{"formula": "TaNbGe", "sg": "I4mm", "xc": "rVV10", "energy of formation [eV per atom]": -0.15}
{"formula": "MgLa2SiN4", "sg": "#11", "xc": "r2SCAN+rVV10", "energy of formation [eV per atom]": -1.52}
{"formula": "Co2TaMg", "sg": "#123", "xc": "DFT (r2SCAN)", "unscreened plasma energy of free electrons [eV]": 3.47, "least unscreened plasma energy over polarisations [eV]": 1.96, "lowest plasmon [eV]": 17.43, "sunlight absorbed by an opaque piece [%]": 49, "daylight through a 10 nm film [%]": 21, "width of hyperbolic range [eV]": 0.09}
{"formula": "Ra3Sb2S8", "sg": "#164", "xc": "r2SCAN + spin-orbit coupling", "valence spin splitting [meV]": 0.00, "valence spin splitting coefficient α [eV Å]": 0.00, "conduction spin splitting [meV]": 0.00, "conduction spin splitting coefficient α [eV Å]": 0.00}
{"formula": "MgBeGe2As4", "sg": "I-4", "xc": "HISS", "mean electron mass [electron masses]": 0.22}
{"formula": "AgYSrSe3", "sg": "#62", "xc": "hybrid DFT (HSE06)", "calculated band gap [eV]": 2.19}
{"formula": "PbGe3Si2N8", "sg": "R-3m", "xc": "DFT (PBEsol)", "remark": "without LO-TO splitting", "top optical phonon [cm⁻¹]": 813}
{"formula": "Er2AlTe", "sg": "Cmcm", "case": "temperature: 300", "xc": "DFT (r2SCAN)", "remark": "without scattering by electrons; metallic, and in good metals electrons carry most of the heat; the lattice part leaves out scattering by electrons, so may be too high", "lattice thermal conductivity in its best direction at 300 K by the Boltzmann equation in r2SCAN [W/(m K)]": 8.59, "mean lattice thermal conductivity with one isotope of each element at 300 K by the Boltzmann equation in r2SCAN [W/(m K)]": 7.07, "lattice thermal conductivity along a at 300 K by the Boltzmann equation in r2SCAN [W/(m K)]": 8.35, "lattice thermal conductivity along b at 300 K by the Boltzmann equation in r2SCAN [W/(m K)]": 3.81, "lattice thermal conductivity along c at 300 K by the Boltzmann equation in r2SCAN [W/(m K)]": 8.59}
{"formula": "β-La2WO6", "sg": "P212121", "case": "Nb on W's site, site 4a at 0.05 0.73 0.82", "xc": "hybrid DFT (HSE06)", "transition level above valence band (+3/+2) [eV]": 0.52, "transition level below conduction band (+3/+2) [eV]": 4.23}
{"formula": "ZnBeSi2SbP3", "sg": "#1", "xc": "DFT (PBEsol)", "remark": "doubtful", "static permittivity": 13.3}
{"formula": "NaCl-type silver fluoride", "xc": "r2SCAN + spin-orbit coupling", "remark": "The undoped crystal's own electrons and holes change the coefficient by 10 μV/K or more up to 10²¹ per cm³ at 300 K, up to 10²¹ at 600 K and up to 10²¹ at 900 K, and the second set's often at heavier doping and lower temperature too. Those values hang on the overlap, and on giving electrons and holes the same relaxation time. r2SCAN can close a real gap. HSE06 gives these bands a gap of 1.31 eV", "undoped carriers of each sign (300 K) [per cm³]": 7.7e+19, "undoped carriers of each sign (600 K) [per cm³]": 1.6e+20, "undoped carriers of each sign (900 K) [per cm³]": 2.5e+20}
{"formula": "Zr6PdMg11O24", "sg": "#8", "xc": "DFT (r2SCAN)", "net moment [μB per atom]": 0.00}
{"formula": "BaCa2LaIn4", "sg": "R-3m", "xc": "DFT (r2SCAN)", "volume [Å³ per atom]": 31.6}
{"formula": "CuAu-ordered AlGaAs2", "case": "at 300 K", "xc": "DFT (r2SCAN)", "cubic forces at classical thermal displacements percent of harmonic": 15, "four phonon percent of heat carrying phonons scattering": 10, "tunnelling percent of conductivity": 0.00}
{"formula": "AlCuNa2As2", "sg": "#72", "xc": "DFT (r2SCAN)", "nearest neighbours (Al–As) [Å]": 2.50, "nearest neighbours (Cu–As) [Å]": 2.57, "nearest neighbours (Na–As) [Å]": 2.93}
{"formula": "PdMgLa2O6", "sg": "#14", "case": "at 300 K", "xc": "DFT (r2SCAN)", "frequency below which heat is carried in 100 nm grains (50%) [cm-1]": 64, "frequency below which heat is carried in 100 nm grains (90%) [cm-1]": 272}
{"formula": "CuCaN", "sg": "#131", "case": "Ca_Cu", "xc": "r2SCAN with HSE06 band edges", "remark": "further charges may be stable", "transition level above valence band (+1/0) [eV]": 1.37, "transition level below conduction band (+1/0) [eV]": 0.01}
{"formula": "Ir3NiMg2Si4", "sg": "#115", "xc": "DFT (r2SCAN)", "states at Fermi level with spin-orbit coupling [per eV per atom]": 0.38, "cohesive energy with spin-orbit coupling [eV/atom]": 5.22}
{"formula": "Zr6ZnIn5", "sg": "Cmmm", "xc": "DFT (r2SCAN)", "interband ε2 (3 eV)": 16, "interband ε2 (5 eV)": 12}
{"formula": "RhIrPd", "sg": "P-3m1", "xc": "DFT (r2SCAN)", "field gradient's asymmetry (Rh)": 0.00, "field gradient Vzz (Pd) [×10²¹ V/m²]": 1.65, "field gradient's asymmetry (Pd)": 0.00, "quadrupole coupling size (Pd) [MHz]": 26.3, "highest NQR line (Pd) [MHz]": 7.89}
{"formula": "CaPdBi3", "sg": "Amm2", "xc": "r2SCAN+rVV10", "mean Bader charge (Ca) [e]": 1.40, "mean Bader charge (Pd) [e]": -0.70, "mean Bader charge (Bi) [e]": -0.23}
{"formula": "Rh4FeSc2SiB2", "sg": "#127", "xc": "DFT (r2SCAN)", "calculated band gap [eV]": 0.00}
{"formula": "Cs2UO9P2", "sg": "#59", "xc": "hybrid DFT (HSE06)", "calculated band gap [eV]": 4.36}
{"formula": "Ag2Ca3Sr4", "sg": "#12", "xc": "DFT (r2SCAN)", "elastic constant (C44) [GPa]": 4.1, "elastic constant (C55) [GPa]": 7.0, "elastic constant (C66) [GPa]": 13.6, "elastic constant (C15) [GPa]": 0.4, "elastic constant (C25) [GPa]": 0.6, "elastic constant (C35) [GPa]": 1.0}
{"formula": "Al2Pd2NiFeTi2", "sg": "#115", "xc": "DFT (r2SCAN)", "states at the Fermi level per eV per atom of its element (Ti 3d)": 0.86, "states at the Fermi level per eV per atom of its element (Fe 3d)": 0.48, "states at the Fermi level per eV per atom of its element (Ni 3d)": 0.61, "states at the Fermi level per eV per atom of its element (Pd 4d)": 0.29, "states at the Fermi level per eV per atom of its element (Al 3p)": 0.29}
{"formula": "monoclinic bismuth titanate", "case": "Ti_Bi, site 2a at 0.45 0.25 0.74, in the growth that favours it most", "xc": "r2SCAN with HSE06 band edges", "formation energy with Fermi level at valence band top (charge 0) [eV]": 2.12}
{"formula": "Al8W", "sg": "#139", "case": "-1% biaxial strain in the (001) plane", "xc": "r2SCAN+rVV10", "density of states within about 0.2 eV of the Fermi level [states/eV per atom]": 0.465, "energy relative to the unstrained cell [meV/atom]": 1.966, "mean in-plane stress, positive in tension [GPa]": -2.004}
{"formula": "Cu4TlS3", "sg": "#123", "xc": "DFT (r2SCAN)", "states at the Fermi level per eV per atom of its element (Tl 6s)": 0.034, "states at the Fermi level per eV per atom of its element (Tl 6p)": 0.037, "states at the Fermi level per eV per atom of its element (Cu 3d)": 0.40, "states at the Fermi level per eV per atom of its element (S 3p)": 0.59}
{"formula": "VOBr3", "sg": "Aem2", "xc": "HSE06+D3", "calculated smallest direct gap [eV]": 3.366}
{"formula": "MnGa2Se4", "sg": "I-4", "case": "-3.6% biaxial strain in the (001) plane, other dimensions held", "xc": "PET-OMat-S (machine-learned potential)", "remark": "without LO-TO splitting", "top optical phonon [cm⁻¹]": 252, "measured": "unstrained MnGa2Se4 (I-4): highest zone-centre phonon 255.3 cm⁻¹ (single crystal, 295 K, polarised Raman)"}
{"formula": "calcite-type magnesium carbonate", "case": "p-type conduction", "xc": "HSE06 + spin-orbit coupling", "Seebeck coefficient at 600 K (doping 1e+18 per cm³) [μV/K]": 882, "Seebeck coefficient at 600 K (doping 1e+19 per cm³) [μV/K]": 684, "Seebeck coefficient at 600 K (doping 1e+20 per cm³) [μV/K]": 485, "Seebeck coefficient at 600 K (doping 1e+21 per cm³) [μV/K]": 287}
{"formula": "cubic Yb4As3", "xc": "DFT (r2SCAN)", "nearest neighbours (Yb–As) [Å]": 2.89}